PBEsol+U run on lithium niobate-type magnesium titanium trioxide, uniaxially strained by +2.25% along [1-100] finished: calculated band-gap energy = 3.78 eV [observed: unstrained MgTiO3 (geikielite, R-3): band gap = 3.7 eV]
r²SCAN+rVV10 run on Ba3SbTe (P3m1) finished: calculated band-gap energy = 0.00 eV
HSE06 run on Na6O(AsO4)Cl (F-43m) finished: calculated band-gap energy = 3.65 eV
r²SCAN run on apatite-type Pb5V3O12Cl finished: calculated band-gap energy = 3.02 eV [observed: band gap = 2.99 eV (powder, diffuse reflectance)]
r²SCAN run on Zr2AgGe2 (P4/mbm) finished: calculated band-gap energy = 0.00 eV
HSE06 run on Zn0.125Mg0.875SiP2 (I-42d), chemically disordered alloy finished: calculated band-gap energy = 2.00 eV
HSE06 run on K3Co2Cl8 (P-1) finished: calculated band-gap energy = 0.13 eV
SOGGA run on BaAg2 (P6/mmm) finished: calculated band-gap energy = 0.00 eV
HSE06 run on SnSiC (P-3m1), uniaxially strained by +1.5% along [1-100] (remark: doubtful) finished: calculated band-gap energy = 0.20 eV
r²SCAN run on GaHfZr2N4 (P2/m), on the lattice of ScHfZr2N4 finished: calculated band-gap energy = 0.00 eV
HSE06 run on niobium(IV) telluride (NbTe2) (P63/mmc) finished: calculated band-gap energy = 0.00 eV [observed: NbTe2 (C2/m): band gap = 0 eV (a metal, no gap)]
PBEsol run on (11-20) Ti2InN surface (R3m), thickness t = 7.6 Å finished: calculated band-gap energy = 0.00 eV [observed: bulk Ti2InN (Cr2AlC type, P63/mmc): band gap = 0 eV (a metal, no gap)]
sX-LDA run on BaSrTe2 (P4/mmm) finished: calculated band-gap energy = 2.02 eV
HISS run on (010) YZrSe3 surface (P21/m), thickness t = 3.8 Å finished: calculated band-gap energy = 0.97 eV
HSE06 run on dysprosium(III) iodate (Dy(IO3)3) (P21/c) (remark: 4f levels left out) finished: calculated band-gap energy = 4.90 eV
HSE06 run on KMg2MoF8 (C2/m) finished: calculated band-gap energy = 4.42 eV
HSE06 run on KBr2 (C2/m) finished: calculated band-gap energy = 3.41 eV
r²SCAN run on La3Pt4Ga7 (C2/m) finished: calculated band-gap energy = 0.00 eV
HSE06 run on MgBe6C2N2 (I4/mmm) finished: calculated band-gap energy = 2.67 eV
HSEsol run on C14H4Te12 (P-1), P = 1.5 GPa finished: calculated band-gap energy = 0.54 eV
HSE06+D3(BJ) run on ScZn3GaSe6 (R3m) finished: calculated band-gap energy = 0.57 eV
r²SCAN0+SOC run on Ti2Os3P2 (R3m) finished: calculated band-gap energy = 1.21 eV
r²SCAN run on Ga2PoS4 (I4/m) finished: calculated band-gap energy = 2.01 eV
GW (G₀W₀@r²SCAN) run on CdBe4Te5 (I-4m2) finished: calculated band-gap energy = 2.92 eV